First-principles data

Formula & Symmetry & Case & Theory & Remark & Result & experimental value \\
\hline
EuSnI₄ & P2/m & - & DFT-r2SCAN & - & heat of formation -1.20 eV/atom & - \\
Ni₂RhPd & Pmmm & - & DFT-r2SCAN & - & interband contribution to ε2 at 0.5 eV 88; interband contribution to ε2 at 0.75 eV 81; interband contribution to ε2 at 1 eV 53; interband contribution to ε2 at 1.25 eV 41; interband contribution to ε2 at 1.5 eV 37; interband contribution to ε2 at 2 eV 23 & - \\
K₂PbCu(NO₂)₆ & Fmmm & - & DFT-r2SCAN & - & lattice vibrational free energy at 50 K 81 meV atom⁻¹; lattice vibrational free energy at 100 K 77 meV atom⁻¹; lattice vibrational free energy at 200 K 61 meV atom⁻¹; lattice vibrational free energy at 298 K 37 meV atom⁻¹; lattice vibrational free energy at 600 K -71 meV atom⁻¹; lattice vibrational free energy at 1000 K -266 meV atom⁻¹ & - \\
BaPtIn₂ & Cmcm & - & DFT-r2SCAN & - & Tc with μ* = 0.10 0.19 K; Tc with μ* = 0.16 0.00 K & - \\
Hf12In3Bi & P4/mmm & - & DFT-r2SCAN & - & DOS(EF) (with SOC) 0.65 per eV per atom & - \\
BaZrZn₄ & P6/mmm & - & DFT-r2SCAN & - & real dielectric function ε1(633 nm) 1.0; absorptive part ε2 of the complex permittivity for 633 nm light 22 & - \\
Li₃CoO₄ & Cmmm & - & DFT-PBEsol & not the ground state & lowest optical phonon frequency at Γ (imaginary shown as negative) 194.4 cm⁻¹ & - \\
Zn₃SeTe₂ & C222 & biaxially strained by +1.5% in the (001) plane & DFT-HSE06 & - & a 4.330 Å; cell parameter along the b axis 7.300 Å; unit-cell parameter c 9.390 Å; ρ_calc 5.933 g/cm^3; avg. NN distance rNN 2.623 Å; smallest first-neighbour distance of zinc 2.568 Å & - \\
LuU₄O₄S₅ & I4/mmm & - & DFT-r2SCAN & - & unsigned on-site spin magnetic moment (U, w/ SOC) 1.71 μB; spin contribution to the total magnetic moment with SOC 0.15 μB per formula unit & - \\
ZnO & P63mc & at 300 K & DFT-r2SCAN & - & phonon frequency at 50% of cumulative κ_lat (grain size 100 nm) 104 cm⁻¹; phonon frequency at 90% of cumulative κ_lat (grain size 100 nm) 203 cm⁻¹ & - \\
zircon-type LaVO₄ & - & biaxially strained by +1.5% in the (001) plane & DFT-r2SCAN & - & cell volume per atom 15.5 A^3/atom & unstrained LaVO4 (P21/c): volume = 13.91 Å³/atom (diffraction) \\
KInCl₄ & I4̄ & - & DFT-HSE06 & doubtful: it relaxed to a cell whose proportions differ from the given one's by over 8% & heat of formation -1.53 eV/atom & - \\
LaMgSi₂ & I4₁/amd & - & DFT-r2SCAN & - & L* value 77; redness (a*) 0.00; CIELAB yellow-blue coordinate b* 0.00; CIELAB chroma 0.00 & - \\
MgB₂O₄ & Pbcn & - & DFT-r2SCAN & - & electric field gradient (EFG) Vzz at magnesium nuclei -2.71 ×10²¹ V/m²; Mg quadrupolar asymmetry parameter ηQ 0.01; magnitude of CQ(Mg) 13.1 MHz; frequency of the uppermost Mg NQR line 3.92 MHz; electric field gradient (EFG) Vzz at boron nuclei 2.74 ×10²¹ V/m²; B quadrupolar asymmetry parameter ηQ 0.45 & - \\
BiCuPdTe₃ & P2₁2₁2₁ & - & DFT-HSE06 & - & calculated VBM–CBM gap 0.65 eV & - \\
NaTa(AsO₄)₂ & C2/m & - & DFT-r2SCAN & - & calculated direct band gap 2.83 eV; calculated Eg^SOC 2.81 eV & - \\
PbPa₂NpO₈ & I4̄m2 & - & r²SCAN shifted to the HSE06 gap & - & calculated excess of the optical onset over the energy gap 0.70 eV; direct absorption onset at α = 10 μm⁻¹ 3.26 eV; α_dir(589 nm) 0.00 per μm; maximum theoretical PV efficiency for a 0.5-micrometer-thick absorber (direct absorption only) 10.9 % & - \\
NaZnSiO₃(OH) & P2₁2₁2₁ & holes & r²SCAN + SOC & - & maximum power factor divided by relaxation time at room temperature 15 ×10¹⁰ W/(m K² s); maximum power factor divided by relaxation time at 600 K 22 ×10¹⁰ W/(m K² s); maximum power factor divided by relaxation time at 900 K 24 ×10¹⁰ W/(m K² s) & - \\
NaV3O7 & Pnma & - & DFT-r2SCAN & - & cell volume per atom 12.4 A^3/atom & - \\
NbWTa₂Te₈ & Pmm2 & - & r²SCAN+rVV10 & - & cell volume per atom 27.1 A^3/atom & - \\
K₂LiInMo₃O₁₂ & P2₁ & - & DFT-r2SCAN & - & bulk modulus B 39 GPa & - \\
RbTiCl₅ & Imm2 & - & r²SCAN+rVV10 shifted to the HSE06 gap & - & direct absorption onset at α = 1 μm⁻¹ 3.80 eV; calculated excess of the optical onset over the energy gap 0.09 eV; direct absorption onset at α = 10 μm⁻¹ 4.21 eV; α_dir(589 nm) 0.00 per μm; maximum theoretical PV efficiency for a 0.5-micrometer-thick absorber (direct absorption only) 0.3 % & - \\
LaPdZn4 & Pmma & - & DFT-r2SCAN & - & Bader partial charge averaged over La sites 1.40 e; Bader partial charge averaged over Pd sites -0.93 e; Bader partial charge averaged over Zn sites -0.12 e & - \\
matlockite-type SrClF & P4/nmm & - & r²SCANh & - & calculated direct band gap 7.30 eV & - \\
Nb₂Rh₉Pd & P4/mmm & - & DFT-r2SCAN & - & DOS at the Fermi level 0.77 per eV per atom & - \\
Eu(SeO3)Cl & Pnma & - & DFT-r2SCAN & without LO-TO splitting & highest-frequency Γ mode without LO–TO splitting 846 cm⁻¹ & - \\
Gd₂CoPo₂O₆(SO₄)₂ & P1̄ & - & r²SCAN+U & - & spontaneous magnetization 0.12 T & - \\
La₂Au₂SbP & P3m1 & - & PET-OMat-S (machine-learned potential) & without LO-TO splitting & highest-frequency Γ mode without LO–TO splitting 194 cm⁻¹ & - \\
mullite-type Al₅O₆(BO₃) & - & - & Boltzmann equation in r²SCAN & - & Wigner coherence term as a fraction of the total lattice thermal conductivity at room temperature (r2SCAN, Boltzmann transport) 7.64 %; anisotropy factor κ_lat(max)/κ_lat(min) at room temperature from the BTE with the r2SCAN meta-GGA 1.69; 300 K lattice thermal conductivity (LTC) in the lowest-κ direction from r2SCAN Boltzmann transport calculations 6.85 W m-1 K-1; mean relative spectral width of the phonon modes at room temperature from Boltzmann transport theory at the r²SCAN level 1.15 %; avg. lattice thermal conductivity (LTC) at room temperature with the r2SCAN meta-GGA 9.24 W m-1 K-1 & thermal conductivity = 4.96 W/(m K) (ceramic, 298 K, 99% dense) \\
Cs2NaCeBr6 & Fm-3m & - & r²SCAN+U & - & Na–Br nearest-neighbor distance 2.88 Å; Ce–Br nearest-neighbor distance 2.89 Å; Cs–Br nearest-neighbor distance 4.08 Å & - \\
Sn2P2S6 & C2/m & - & r²SCAN+rVV10 & - & number of electrons in occupied 5s states per Sn atom 1.9; Sn 5s-band center vs. VBM (occupied states) -5.59 eV; number of electrons in occupied 5p states per Sn atom 1.6; number of electrons in occupied 3p states per P atom 2.9; number of electrons in occupied 3p states per S atom 4.5; S 3p-band center vs. VBM (occupied states) -3.24 eV & - \\
C7H4N3OTl & P21/c & - & r²SCAN+rVV10 & - & average Bader volume of Tl 28.7 Å^3; average Bader volume of C 10.0 Å^3; average Bader volume of O 13.8 Å^3; average Bader volume of N 16.5 Å^3; average Bader volume of H 6.6 Å^3 & - \\